{"formula": "Al₈Fe₄Sc", "sg": "I4/mmm", "xc": "DFT (r2SCAN)", "largest atomic moment [μB]": 1.92, "magnetisation [T]": 0.42, "size of the spin polarisation at Fermi level [%]": 44, "lead of parallel spins over the best other order [meV per magnetic atom]": 10, "expt.": "ordered moment = 1.19 μB (single crystal, for Fe, 8 K, single-crystal neutron diffraction)"}
{"formula": "ZrCuO₃", "sg": "P2₁", "xc": "DFT (r2SCAN)", "largest atomic moment [μB]": 0.64, "lead of parallel spins over the best other order [meV per magnetic atom]": -36}